First-principles data

Calculations on RbCdRhF6 (Imma) with r2SCAN meta-GGA yield a number of electrons in occupied 4p states per Rb atom of 6.0, a centroid of the occupied Rb 4p PDOS (E_VBM = 0) of -9.67 eV, a number of electrons in occupied 4d states per Cd atom of 9.9, a centroid of the occupied Cd 4d PDOS (E_VBM = 0) of -6.59 eV, a number of electrons in occupied 4d states per Rh atom of 7.0 and a centroid of the occupied Rh 4d PDOS (E_VBM = 0) of -1.94 eV.
Calculations on ordered In₀.₂₅Ga₀.₇₅N (R3m, No. 160) with TASK yield a calculated band-gap energy of 1.45 eV. When In0.25Ga0.75N (alloy, wurtzite, P63mc) is measured, the band gap is 2.71 eV (film, spectroscopic ellipsometry).
Calculations on the (11-20) surface of RhPt3 (R-3m) (4.1 Å film) with r2SCAN+SOC (remark: doubtful: it includes the strain energy of another functional's geometry) yield a surface energy γ of 2.22 J m⁻².
With r2SCAN with HSE06 band edges, we obtain for a zinc-site vacancy (V_Zn) in defect chalcopyrite zinc gallium selenide (at the chemical potential limit most favorable to the defect) a defect formation energy E^f for a mid-gap Fermi level of 0.75 eV.
Calculations on a neutral germanium interstitial (Geᵢ) in LaGa₂Ge₂ (P3̄m1, No. 164) (30 atoms per supercell) with GGA-PBEsol yield a density of electronic states g(E) within roughly 0.4 eV on either side of the Fermi level of 0.345 states/eV per atom.
Calculations on Li₂Mg₃NpS₆ (C2/m, No. 12) with r2SCAN meta-GGA yield a me* of 9.50 m_0.
Calculations on Ca₃Mg₃In₂Ga (P6̄2m, No. 189) with HSE06 hybrid DFT (remark: doubtful: it includes the strain energy of another functional's geometry) yield a formation energy per atom of -0.37 eV/atom.
Calculations on Ba2ZnN2 (I4/mmm) with B3LYP yield a V/N of 23.4 Å³/atom. In the lab, it shows a volume of 22.51 Å³/atom (diffraction).
Calculations on the (10-11) surface of MgZnSnF6 (P312) (ending in F over F and Mg, from the bulk band edges) with r2SCAN meta-GGA yield a VBM depth below vacuum of 6.91 eV.
Calculations on Fr2KYBr6 (Fm-3m) with r2SCAN+rVV10 yield a Fr-site Vzz of 0.00 ×10²¹ V/m², a K-site Vzz of 0.00 ×10²¹ V/m², an Y-site Vzz of 0.00 ×10²¹ V/m², a Br-site Vzz of 6.12 ×10²¹ V/m², an electric field gradient asymmetry η at the bromine nucleus of 0.00 and a magnitude of the Br quadrupole coupling constant of 45.7 MHz.
Calculations on WTi₂IrO₈ (Cmm2, No. 35) (at 5 GPa) with r2SCAN meta-GGA yield an a-axis lattice constant of 6.583 Å, a lattice parameter b of 6.617 Å, a c-axis lattice parameter of 5.853 Å, a density of 7.814 g/cc, a mean NN distance of 1.934 Å and a shortest Ti–neighbor distance in the first coordination shell of 1.879 Å.
With r2SCAN+rVV10, we obtain for Cs₃Tl₂NpBr₉ (P3̄m1, No. 164) an electron DOS mass mde of 9.2 m_0, an effective density of states at the conduction band edge at 300 K of 7e+20 cm^-3, an E(next same-spin CB) − E(lowest CB) of 0.00 eV, a mh* of 0.86 m_0, a density of states effective mass of holes of 0.81 m_0 and an effective density of states at the valence band edge at 300 K of 1.8e+19 cm^-3.